Calculated properties

rhombohedral Bi3LuO6 [R-3] / r2SCAN / mean atomic volume 16.9 A^3/atom
orthorhombic BaFe4InO7 [Imm2] / r2SCAN+U / mean atomic volume 13.5 A^3/atom
hexagonal Br3Ga [P63/mmc] / r2SCAN+D4 / mean atomic volume 33.6 A^3/atom; vs experiment: Br3Ga (P21/c): volume = 32.76 Å³/atom (diffraction)
rock-salt TaC [Fm-3m] / PBE / mean atomic volume 11.2 A^3/atom; vs experiment: volume = 11.04 Å³/atom (diffraction)
cubic CN3Ti4 [Pm-3m] / revPBE / mean atomic volume 9.9 A^3/atom
ScTiN2 [R-3m] / PBE / mean atomic volume 10.4 A^3/atom
Ag3Mg8Al3S14 [P21] / HSEsol / mean atomic volume 21.7 A^3/atom
orthorhombic GeSe2Sn [Pmc21] / r2SCAN+rVV10 / mean atomic volume 25.3 A^3/atom
hexagonal GeSi [P63/mmc] / r2SCAN / mean atomic volume 17.8 A^3/atom
AlB2-type YB2 [P6/mmm], -3.6% biaxial strain in the (0001) plane / r2SCAN / mean atomic volume 11.5 A^3/atom; vs experiment: unstrained YB2 (P6/mmm): volume = 11.98 Å³/atom (diffraction)
tetragonal C2LiO2 [I-4] / r2SCAN / mean atomic volume 10.3 A^3/atom
hexagonal Al3AuGa2Mg3 [P-62m] / r2SCAN / mean atomic volume 18.1 A^3/atom